We ran r2SCAN meta-GGA on Nb6Mo (C2/m) and found that its elastic stiffness C46 is 4.0 GPa.

When Se2S (P1) is calculated with r2SCAN+rVV10, the elastic stiffness C11 is 49.6 GPa, the elastic stiffness C12 is 7.0 GPa, the elastic stiffness C13 is 8.8 GPa, the elastic stiffness C22 is 46.7 GPa, the elastic stiffness C23 is 3.5 GPa and the elastic stiffness C33 is 18.1 GPa.

When K2Ti(OH)6 (R-3) is calculated with r2SCAN+rVV10, the elastic stiffness C15 is -1.8 GPa.

When C18H10CuN4O4 (P-1) is calculated with r2SCAN+rVV10, the elastic stiffness C45 is -7.2 GPa, the elastic stiffness C46 is -1.6 GPa and the elastic stiffness C56 is 1.9 GPa.

We ran r2SCAN meta-GGA on PbSb2O6-type CaSb2O6 (P-31m) and found that its elastic stiffness C11 is 265 GPa, its elastic stiffness C12 is 120 GPa, its elastic stiffness C13 is 56.8 GPa, its elastic stiffness C33 is 114 GPa, its elastic stiffness C44 is 47.3 GPa and its elastic stiffness C15 is 11.3 GPa.

When SrTi4O8 (C2/m) is calculated with r2SCAN+U, the elastic stiffness C44 is 26.9 GPa, the elastic stiffness C55 is 22.5 GPa, the elastic stiffness C66 is 101 GPa, the elastic stiffness C15 is 2.5 GPa, the elastic stiffness C25 is -5.8 GPa and the elastic stiffness C35 is 2.1 GPa.

We ran r2SCAN meta-GGA on La2Au2As3 (C2/m) and found that its elastic stiffness C44 is 47.0 GPa, its elastic stiffness C55 is 43.1 GPa, its elastic stiffness C66 is 25.8 GPa, its elastic stiffness C15 is -9.5 GPa, its elastic stiffness C25 is -3.9 GPa and its elastic stiffness C35 is -20.0 GPa.

We ran r2SCAN+rVV10 on Sr2B2S5 (P1) and found that its elastic stiffness C45 is -3.4 GPa, its elastic stiffness C46 is -4.4 GPa and its elastic stiffness C56 is 0.0 GPa.

We ran r2SCAN+rVV10 on C13H15CuN3O5 (Pc) and found that its elastic stiffness C11 is 29.6 GPa, its elastic stiffness C12 is 9.6 GPa, its elastic stiffness C13 is 24.6 GPa, its elastic stiffness C22 is 22.2 GPa, its elastic stiffness C23 is 8.5 GPa and its elastic stiffness C33 is 36.8 GPa.

When MnCo3Zn (Cmcm) is calculated with r2SCAN meta-GGA, the elastic stiffness C11 is 305 GPa, the elastic stiffness C12 is 141 GPa, the elastic stiffness C13 is 29.8 GPa, the elastic stiffness C22 is 194 GPa, the elastic stiffness C23 is 143 GPa and the elastic stiffness C33 is 313 GPa.

When τ4-FeAl3Si2 (Pbcn) is calculated with r2SCAN meta-GGA, the elastic stiffness C11 is 259 GPa, the elastic stiffness C12 is 53.5 GPa, the elastic stiffness C13 is 61.7 GPa, the elastic stiffness C22 is 262 GPa, the elastic stiffness C23 is 54.9 GPa and the elastic stiffness C33 is 271 GPa.

In the lab, CuCrO2 (R-3m) shows a C11 of 242 GPa (experimental value quoted from Aktas et al.) and a C33 of 470 GPa (experimental value quoted from Aktas et al.). When mcconnellite (cuprous chromite) is calculated with r2SCAN+U, the elastic stiffness C11 is 243 GPa, the elastic stiffness C12 is 81.9 GPa, the elastic stiffness C13 is 134 GPa, the elastic stiffness C33 is 495 GPa, the elastic stiffness C44 is 31.9 GPa and the elastic stiffness C14 is -3.8 GPa.

We ran r2SCAN meta-GGA on Sc4Ga3Si (Pmm2) and found that its elastic stiffness C44 is 49.9 GPa, its elastic stiffness C55 is 50.5 GPa and its elastic stiffness C66 is 93.0 GPa.

We ran r2SCAN meta-GGA on ZrPtSn (F-43m) and found that its elastic stiffness C11 is 228 GPa, its elastic stiffness C12 is 105 GPa and its elastic stiffness C44 is 77.4 GPa.

When Ag6Au3In2 (C2/m) is calculated with r2SCAN meta-GGA, the elastic stiffness C11 is 142 GPa, the elastic stiffness C12 is 101 GPa, the elastic stiffness C13 is 82.5 GPa, the elastic stiffness C22 is 126 GPa, the elastic stiffness C23 is 97.7 GPa and the elastic stiffness C33 is 141 GPa.

When Ni23B6 (Fm-3m) is calculated with r2SCAN meta-GGA, the elastic stiffness C11 is 357 GPa, the elastic stiffness C12 is 180 GPa and the elastic stiffness C44 is 103 GPa.